Simulation summary

ordered In0.5Ga0.5S0.25Se0.75 [Pm], -2.4% biaxial strain in the (001) plane; rev-vdW-DF2; calculated smallest direct gap: 0.921 eV
InSiTe3, two-dimensional crystal; HSE06 hybrid DFT; calculated smallest direct gap: 1.536 eV; hole mass (harmonic mean over directions): 0.333 m_e
BSiSbN4 [R3]; DFT-LDA; calculated smallest direct gap: 2.795 eV
PtS4Sn [P-3m1], at 2 GPa; HSE06+D3(BJ); calculated smallest direct gap: 2.145 eV
K3TaTe4 [I-43m]; r2SCAN meta-GGA; calculated smallest direct gap: 1.508 eV
ordered Cd0.6Hg0.4Se0.4Te0.6 [Cm], +1.6% biaxial strain in the (001) plane; HSEsol; calculated smallest direct gap: 0.180 eV
CdS [P42/mnm], -2.4% uniaxial strain along [110]; evGW@r2SCAN; calculated smallest direct gap: 2.569 eV [experiment: unstrained CdS (P63mc): band gap 2.42 eV]
C34H22S4 [C2/m], at 1 GPa; HSE06+D3(BJ); calculated smallest direct gap: 1.124 eV; hole mass (harmonic mean over directions): 0.969 m_e
Cd2AsI [I-42d]; GLLB-SC; calculated smallest direct gap: 1.415 eV
MgLu2TiO6 [P21/c], (010) surface, 11.1 Å film; DFT (PBEsol); calculated smallest direct gap: 3.139 eV
NbGaCl6 [R-3]; DD-RSH-CAM; calculated smallest direct gap: 2.543 eV
As2B5PSb2 [Imm2]; HSE06 hybrid DFT; calculated smallest direct gap: 1.002 eV